Q: What does PET-MAD, anharmonic (SCPH), on a structure that the potential relaxed and DFT didn't give for cubic PdSrH$_{3}$ (space group Pm$\bar{3}$m, No. 221) (temperature: 300)?
A: The lowest static phonon frequency in the supercell at 300 K (SCPH, machine-learned potential) is -342 1/cm, the static frequency of the softest cell-doubling mode at 300 K (SCPH, machine-learned potential) is -342 1/cm, the degree of anharmonicity at 300 K with zero-point vibrations included (SCPH, ML potential) is 0.73 and the MLIP-based SCPH anharmonicity σ at T = 300 K excluding zero-point fluctuations is 0.65.

Q: What does r2SCAN+U give for SrLaCoFeO6 (space group F-43m)?
A: The volumetric mass density is 6.40 g cm⁻³ and the decomposition energy ΔE$_{d}$ (compound minus competing phases) is 7 meV/atom.

Task: estimate the DFT (LDA) result for trigonal AlGa$_{2}$PAs$_{2}$ (space group P3m1, No. 156).
Answer: electron effective mass 0.07 m_e

Q: What does DFT-PBEsol give for tetragonal YSc$_{2}$N$_{3}$ (space group I4/mmm, No. 139)?
A: The near-Fermi-level density of states (DOS, window half-width ≈ 0.2 eV) is 0.027 states/eV per atom, the polycrystalline shear modulus in the Voigt-Reuss-Hill approximation is 145.9 GPa, the VRH Young's modulus is 349.0 GPa, the elastic stiffness constant C$_{11}$ is 384.3 GPa, the elastic stiffness constant C$_{12}$ is 92.61 GPa and the elastic stiffness constant C$_{13}$ is 93.86 GPa.

Q: What does r2SCAN+rVV10 give for O6 Se2 Tc1 (space group #44)?
A: The exfoliation energy (E$_{exf}$) is 27.4 meV Å⁻².

Task: estimate the DFT-r2SCAN result for rhombohedral VTa$_{2}$C$_{2}$ (space group R$\bar{3}$m, No. 166).
Answer: volumetric mass density 12.22 g cm⁻³, decomposition energy ΔE$_{d}$ (compound minus competing phases) 66 meV/atom, E$_{coh}$ 7.79 eV/atom and total density of states (TDOS) at E$_{F}$ 0.32 per eV per atom

Task: estimate the evGW0 result for InTiTaO6 (space group Pna21).
Answer: calculated energy gap 5.80 eV

Task: estimate the DFT-HSE06 result for orthorhombic Al$_{3}$GaN$_{4}$ (space group Pmn2$_{1}$, No. 31).
Answer: volume 10.6 Å3/atom

Task: estimate the PBE+D3(BJ) result for a two-dimensional (2D) nanosheet of monoclinic SnTa$_{2}$Se$_{6}$ (space group C2/m, No. 12) (layer count 2).
Answer: cleavage energy 0.53 J/m²

Task: estimate the DFT (LDA) result for tetragonal Sb$_{2}$IrCoO$_{6}$ (space group P4mm, No. 99).
Answer: formation energy -1.09 eV/atom

When MgO (Fm-3m) is measured, the band gap is 7.7 eV (approximate).
Q: What does GW (G0W0 from PBEsol) give for MgO (space group Fm-3m)?
A: The calculated energy gap is 7.26 eV.

Task: estimate the r2SCAN+D4 result for a neutral Ag-on-Al antisite defect in rhombohedral AlAg (space group R$\bar{3}$m, No. 166) (32-atom host supercell, Ag-rich regime) (remark: doubtful: it includes the strain energy of another functional's geometry).
Answer: defect formation enthalpy ΔH$_{f}$ -0.09 eV

Task: estimate the DFT-PBEsol result for trigonal MoTa$_{3}$C$_{2}$ (space group P3m1, No. 156).
Answer: formation energy -0.55 eV/atom

Q: What does DFT-r2SCAN give for Zr2Mn2InAl (space group Cmcm)?
A: The formation energy is -0.36 eV/atom.

Task: estimate the DFT-HSE06 result for cubic HeCa$_{2}$Si (space group Fm$\bar{3}$m, No. 225).
Answer: calculated energy gap 2.32 eV

Q: What does r2SCAN+rVV10 give for NaTlS2 (space group R-3m)?
A: The calculated energy gap is 1.01 eV.

In the lab, unstrained Cu (Fm-3m) shows a volume of 11.83 Å³/atom (diffraction).
Task: estimate the DFT-r2SCAN result for fcc copper ((001)-plane biaxial strain: -2.4%).
Answer: volume 11.3 Å3/atom

Task: estimate the DFT-r2SCAN result for Ta2O5 (space group Cmmm) (remark: without LO-TO splitting).
Answer: maximum zone-center phonon frequency (no LO-TO splitting) 859 1/cm

Q: What does r2SCAN with the coupling to phonons give for rhombohedral Nb$_{2}$KB$_{2}$O$_{2}$ (space group R$\bar{3}$m, No. 166)?
A: The γ (r2SCAN) is 3.09 mJ/(mol K²).

Task: estimate the DFT-r2SCAN result for Bi2GaReO8 (space group Amm2).
Answer: volume 16.1 Å3/atom

When Cs2O (R-3m) at ambient pressure is measured, the volume is 33.10 Å³/atom (diffraction).
Q: What does DFT-PBEsol give for anti-CdCl2-type cesium oxide (1.5 GPa)?
A: The volume is 29.7 Å3/atom.

Task: estimate the PBE result for Cu$_{3}$Pt/Ni/Cu(111) at 150 °C.
Answer: lowest ΔE for place exchange with the second layer 0.11 eV, CO adsorption energy E$_{ads}$ -1.79 eV and C-O bond stretching frequency of CO in the on-top position 2055 1/cm

Q: What does DFT-PBEsol give for half-Heusler SnAuMg?
A: The incompressibility is 78 GPa.

Q: What does r2SCAN give for zinc-doped GaSb with a dopant concentration of 10^20.02 cm⁻³, annealed at 400 °C after growth at 700 °C, an anion share of 0.65 and a hydrogen partial pressure of 10^−1 bar?
A: The log₁₀ of the hole density in cm⁻³ is 20.02, the acceptor ionization energy is 0.0106 eV and the μ − μ$_{sat}$ is -0.562 eV.

Q: What does vdW-DF give for Au3Pb (space group Pm-3m)?
A: The incompressibility is 76 GPa.

Q: What does rev-vdW-DF2 give for TlInTeSe (space group Ima2)?
A: The volumetric mass density is 7.11 g cm⁻³ and the decomposition energy ΔE$_{d}$ (compound minus competing phases) is 11 meV/atom.

Task: estimate the DFT-PBEsol result for tetragonal Al$_{5}$WTaTi (space group P4/mmm, No. 123) (remark: without LO-TO splitting).
Answer: maximum zone-center phonon frequency (no LO-TO splitting) 337 1/cm

Q: What does PBE0 give for SrSnF6 (space group Fm-3m)?
A: The net magnetic moment μ is 0.00 μ_B/atom.

Task: estimate the DFT-HSE06 result for monoclinic Ti$_{4}$Tl$_{2}$O$_{9}$ (space group C2/m, No. 12).
Answer: calculated energy gap 3.97 eV

Task: estimate the PET-MAD-S 1.6+D3(BJ) (machine-learned potential) result for a two-dimensional (2D) nanosheet of monoclinic Cd$_{2}$SbPS$_{6}$ (space group Cm, No. 8) (1-layer slab).
Answer: cleavage energy 0.30 J/m²

Q: What does DFT-PBEsol give for monoclinic niobium diarsenide (space group C2/m, No. 12)?
A: The incompressibility is 139 GPa.

Q: What does PET-MAD-S 1.6+D3(BJ) (machine-learned potential) give for a sheet of HfPtSe4 (space group C2/m) (2 layers)?
A: The cleavage energy is 0.37 J/m².